Compound	Symmetry	System	Theory	Remark	net spin moment [Bohr magnetons per atom]	experimental value
Zr₂Mn₂Co₂SnPb	P4̄m2	periodic 1/1 multilayer	DFT-PBEsol	not the ground state; doubtful: the cells may be in different spin or electronic states, so their differences needn't come from the stated change	0.81	-
TlNiAlF₆	P312	(0001) plane strained biaxially by +2.4%	mTASK	-	0.22	-
MoTe2O7	P21/c	-	DFT (r2SCAN)	-	0.00	-
KNi₄(PO₄)₃	Pnnm	-	r2SCAN+U	-	0.20	-
ZnBeTe₂	P4̄m2	-	DFT (r2SCAN)	-	0.00	-
Li₄RuO₄	I4/m	-	PBEsol+SOC	-	0.32	-
Ba4YMo3O12	Immm	-	r2SCAN+U	-	0.00	-
Sn2VBr6	P21/c	-	r2SCAN+U+rVV10	-	0.33	-
MnPdCo3Ni3	Amm2	-	DFT (r2SCAN)	-	1.44	-
Cu2Se3	Fdd2	-	B3LYP	-	0.00	-
cubic perovskite BaFeO₃	-	+2.4% [001] uniaxial strain, lateral dimensions fixed	hybrid DFT (HSE06)	-	0.80	unstrained BaFeO3 (cubic perovskite, Pm-3m): saturation moment per atom 0.7 μB (powder, in a saturating field, magnetisation)
AlV₂O₄	I4₁/amd	-	r2SCAN+U	-	0.00	-